rhombohedral Sb (at 1 GPa) was studied in PBEsol, where its volume equals 29.2 Å³ per atom. In experiments on Sb (R-3m) at ambient pressure, the volume is 29.96 Å³/atom (4 K, diffraction). Within PBEsol, Zr3TiC4 [Pm-3m] is found to have a volume of 12.1 Å³ per atom. brucite H$_2$MgO$_2$ [P$\bar{3}$m1, No. 164] (at 6 GPa) was studied in r2SCAN+D4, where its volume equals 7.2 Å³ per atom. Experimentally, H2MgO2 (P-3m1) at ambient pressure has a volume of 8.20 Å³/atom (diffraction). Within r²SCAN, LaLu4S5 [I4/mmm] (no spin) is found to have a volume of 20.6 Å³ per atom. AlKSi [F$\bar{4}$3m, No. 216] was studied in PBEsol, where its volume equals 24.7 Å³ per atom. OZn [F$\bar{4}$3m, No. 216] (+3% biaxial strain in the (111) plane) was studied in PET-OMAD-S (machine-learned potential), where its volume equals 12.2 Å³ per atom. In the lab, unstrained OZn (P63mc) shows a volume of 11.90 Å³/atom (293 K, diffraction). Within PBE, Ta2OsIrSi2 [Pmn2_1, orthorhombic] is found to have a volume of 15.0 Å³ per atom. Sb2Te3 [Pnma] (+1% biaxial strain in the (100) plane) was studied in PBE+D3(BJ), where its volume equals 31.9 Å³ per atom. In experiments on unstrained Sb2Te3 (R-3m), the volume is 31.97 Å³/atom (302 K, diffraction). Within r²SCAN, rock salt CTi [Fm$\bar{3}$m, No. 225] is found to have a volume of 10.2 Å³ per atom. Measurements on it find a volume of 10.13 Å³/atom (diffraction). Within r2SCAN+rVV10, PbMnI4 [P2/m] is found to have a volume of 37.9 Å³ per atom. Within r2SCAN+rVV10, AsAuIn$_2$Te$_2$ [C222, No. 21] is found to have a volume of 31.5 Å³ per atom. Within r²SCAN, Ba$_3$InRh$_5$ [R$\bar{3}$m, No. 166] is found to have a volume of 21.4 Å³ per atom.